PBEsol+DMFT gives NbTi2O6 in P42/mnm a γ_el of 21.177 mJ/(mol K²).

PBEsol+DMFT gives the (112̄0) NbInS₂ surface in P6̄m2, no. 187 (film thickness 4.9 Å) a γ_el of 3.776 mJ/(mol K²).

Experimentally, TiSi2 (Fddd) has a Sommerfeld coefficient of 3.36 mJ/(mol K²) (from 1.6 to 22 K, from the heat capacity, on a single crystal). PBEsol+DMFT gives C54-titanium disilicide (TiSi2) ([100], [001] shear strain component = +2.25%) a γ_el of 2.874 mJ/(mol K²).

PBEsol+DMFT predicts that HfTi₂Se₆ in C2/m, no. 12 has a γ_el of 0.576 mJ/(mol K²).

PBEsol+DMFT predicts that Rh₂CuAl₃ in Cmmm, no. 65 has a γ_el of 5.478 mJ/(mol K²).

PBEsol+DMFT gives Ni₃B₂ in C2/m, no. 12 a γ_el of 4.465 mJ/(mol K²).

PBEsol+DMFT gives CaRu₂GeAs in I4mm, no. 107 a γ_el of 7.485 mJ/(mol K²).

PBEsol+DMFT gives Zr₂TiN in P6₃/mmc, no. 194 a γ_el of 9.348 mJ/(mol K²).

PBEsol+DMFT gives VFeCoAl in F4̄3m, no. 216 a γ_el of 24.696 mJ/(mol K²).

In experiments on Nb3Al (A15, Pm-3n), the Sommerfeld coefficient is 30 mJ/(mol K²) (unirradiated, derived from upper critical field slope, Hc2 slope and resistivity). PBEsol+DMFT predicts that triniobium aluminide (Nb3Al) in P4/mmm, no. 123 has a γ_el of 7.420 mJ/(mol K²).

PBEsol+DMFT gives TaNiGa in P-62m a γ_el of 3.789 mJ/(mol K²).

PBEsol+DMFT gives Cr₄Al₃ in I4/mmm, no. 139 ((001)-plane biaxial strain: -0.8%) a γ_el of 31.535 mJ/(mol K²).

When CoSi2 (Fm-3m) is measured, the Sommerfeld coefficient is 3.69 mJ/(mol K²) (low-temperature specific heat). PBEsol+DMFT gives fluorite-type CoSi2 in Fm-3m a γ_el of 2.547 mJ/(mol K²).

PBEsol+DMFT gives YFeIrSi2 in I-4m2 a γ_el of 6.085 mJ/(mol K²).

PBEsol+DMFT gives ScTiAl₄ in F4̄3m, no. 216 (lattice fixed to that of ScHfAl₄) a γ_el of 7.314 mJ/(mol K²).

PBEsol+DMFT gives the (110) Ti₂FeCoSb₂ surface in I4̄2d, no. 122 (film thickness 8.3 Å) a γ_el of 37.050 mJ/(mol K²).

PBEsol+DMFT gives ZrCoZn5 in P4/mmm a γ_el of 13.839 mJ/(mol K²).

PBEsol+DMFT gives a 2D slab of NbTi₂Sn₂S₁₀ in C2/m, no. 12 (1-layer slab) a γ_el of 6.30 mJ/(mol K²).

PBEsol+DMFT gives BaNi₂P₂ in I4/mmm, no. 139 (pressurized to 3 GPa) a γ_el of 8.765 mJ/(mol K²).

PBEsol+DMFT gives TaCo₃ in I4/mmm, no. 139 a γ_el of 31.872 mJ/(mol K²).

PBEsol+DMFT predicts that CaPdCoP₂ in F222, no. 22 has a γ_el of 20.470 mJ/(mol K²).

PBEsol+DMFT gives infinite-layer GdNiO₂ (pressurized to 4 GPa) a γ_el of 20.824 mJ/(mol K²).

PBEsol+DMFT predicts that FeSi2 in Fm-3m (-1% biaxial strain in the (111) plane) has a γ_el of 9.240 mJ/(mol K²).

PBEsol+DMFT gives TcPt₃O₆ in Cmmm, no. 65 ((010) plane strained biaxially by +3%, remaining dimensions unchanged) a γ_el of 7.19 mJ/(mol K²).

PBEsol+DMFT gives Rh₇Pt₂ in P3̄1m, no. 162 a γ_el of 36.531 mJ/(mol K²).

PBEsol+DMFT gives NbMoTe₄ in P3̄m1, no. 164 a γ_el of 10.332 mJ/(mol K²).

PBEsol+DMFT predicts that the (10-10) surface of Hf3Co2Au3 in P-62m (6.0 Å film) has a γ_el of 17.384 mJ/(mol K²).

PBEsol+DMFT predicts that TaWMoN₃ in R3, no. 146 has a γ_el of 7.638 mJ/(mol K²).

PBEsol+DMFT predicts that CsCl-type titanium monoaluminide (TiAl) has a γ_el of 7.516 mJ/(mol K²).

PBEsol+DMFT gives MAX-phase Ti₂GaN a γ_el of 4.960 mJ/(mol K²).

PBEsol+DMFT predicts that VSn₂TaTe₅Se₃ in Pm, no. 6 has a γ_el of 16.97 mJ/(mol K²).

PBEsol+DMFT predicts that Hf₈Co₂MgAg in I4/mmm, no. 139 has a γ_el of 27.48 mJ/(mol K²).